Simulation summary

Crystal; Symmetry; Case; Theory; Remark; Result; expt.
FeNa2O8RaV2; C2/m, monoclinic; -; r2SCAN+U; -; me* 3.50 m_0; -
Ag2CdS2Se2Sn; Fmm2, orthorhombic; substitutional N impurity at the S site (NS), in the growth that favours it most; r2SCAN+rVV10 with HSE06 band edges; -; formation energy with the Fermi level at midgap 3.63 eV; -
AlAuLa; C2/m, monoclinic; -; LAK; doubtful: it includes the strain energy of another functional's geometry; formation energy per atom -0.69 eV atom⁻¹; -
BaF6Te; Fdd2, orthorhombic; (100) face, outermost layer F, subsurface F and Ba, from the bulk band edges; r2SCAN; -; surface ionization potential (IP) 7.84 eV; -
Ni2SnY2; Immm, orthorhombic; -; r2SCAN; -; "principal component of the electric field gradient at the tin site 2.19 ×10²¹ V/m²; EFG asymmetry parameter η at the Sn site 0.61"; -
Ag5Au2Te4; C2/m; -; r2SCAN+rVV10; -; "volume-normalised absorption cross-section of a small spherical particle in water over 400–700 nm 8.8 μm²/μm³; volume-normalised absorption cross-section of a small spherical particle in water over 700–1350 nm 5.6 μm²/μm³"; -
B19 TiPd; Pmma; +1.2% biaxial strain in the (100) plane; LDA; -; V/N 14.8 A^3/atom; unstrained TiPd (Pm-3m): volume = 16.08 Å³/atom (diffraction)
AsO6SbU; Cm, monoclinic; two-dimensional structure, 2 layers; HSE06+D3(BJ); doubtful; surface ionization potential (IP) 6.09 eV; -
AgLa2LiO2Se2; P-4m2, tetragonal; -; PBEsol; -; formation energy per atom -2.26 eV atom⁻¹; -
Ba2Rh5Ge4; Fmmm; -; r2SCAN; -; "avg. Bader charge (Ba) 1.29 e; avg. Bader charge (Rh) -0.61 e; avg. Bader charge (Ge) 0.11 e"; -
BaBiO4Sr; I4mm, tetragonal; -; r2SCAN; -; "position of the reflectivity dip 670 nm; reflectance at the dip minimum 5 %"; -
PdPt4Zn2; R-3m; -; r2SCAN; -; density of states at the Fermi level 0.58 per eV per atom; -
LaO6RuSb; P312, trigonal; -; r2SCAN; -; "calculated density 6.09 g/cm³; signed distance to the hull of all other phases (positive above) 37 meV atom⁻¹; energy of cohesion 5.39 eV atom⁻¹"; -
LaO3Pt; Pbcm, orthorhombic; at 300 K; r2SCAN; -; "cubic force at classical thermal amplitudes (% of harmonic) 17; % of heat-carrying phonon scattering from 4ph processes 3; tunnelling contribution as a percentage of thermal conductivity 6"; -
B2GaLi3O6; P-1, triclinic; -; r2SCAN; -; "electron–LO-phonon coupling constant αe 2.34; polaron binding energy for electrons 191 meV; conduction-band polaron mass 1.0 m_0; Fröhlich α (holes) 9.08; average energy of the polar longitudinal-optic modes 79 meV"; -
MoPt; Pmma, orthorhombic; -; r2SCAN; -; "closest Mo–Mo contact distance 2.73 angstrom; closest Pt–Pt contact distance 2.73 angstrom"; -
spinel Mg2O4Si; -; +1% biaxial strain in the (110) plane; r2SCAN; -; "calculated density 3.516 g/cm³; average distance from each atom to its closest neighbor 1.783 angstrom; shortest Si–neighbor distance in the first coordination shell 1.668 angstrom; longest Si bond length in the first coordination shell 1.670 angstrom; out-of-plane strain normal to (110) -0.535 %"; unstrained Mg2O4Si (γ, ringwoodite, spinel, Fd-3m): density = 3.559 g/cm³ (298 K)
Au2GaSb; R3m, rhombohedral; -; r2SCAN; -; "mean Bader atomic volume of gold 23.9 Å3; mean Bader atomic volume of gallium 14.8 Å3; mean Bader atomic volume of antimony 22.8 Å3"; -
LaYNi2Ge2; P-3m1; -; r2SCAN; metallic, and in good metals electrons carry most of the heat; "Pugh's ratio B/G 2.71; longitudinal wave speed cL 4.62 km/s; vt 2.30 km/s; average sound speed v_avg 2.58 km/s; θD 283 K; κL,min 0.70 W/m·K"; -
AlCo2GaMn2Pt2; Pmn21, orthorhombic; 2 + 2 superlattice; PBEsol+DMFT; -; "maximum long-time d-shell magnetic moment in the paramagnetic phase 3.672 μB; max. instantaneous d moment 3.809 μB"; -
CoRu2W; P4/mmm, tetragonal; -; r2SCAN; -; ρλ figure of merit along the worst transport axis 9.38 ×10⁻¹⁶ Ω m²; -
Cr2F8Pd; P-1, triclinic; -; r2SCAN+U; -; "rigidity modulus 29 GPa; Young's modulus 67 GPa"; -
69.2HfO2·20.9TiO2·9.9Al2O3 glass; -; -; r2SCAN; a learned potential made the glass; static relative permittivity 20.541; -
Co2NbRh; P4/mmm, tetragonal; -; r2SCAN; -; bulk modulus B 212 GPa; -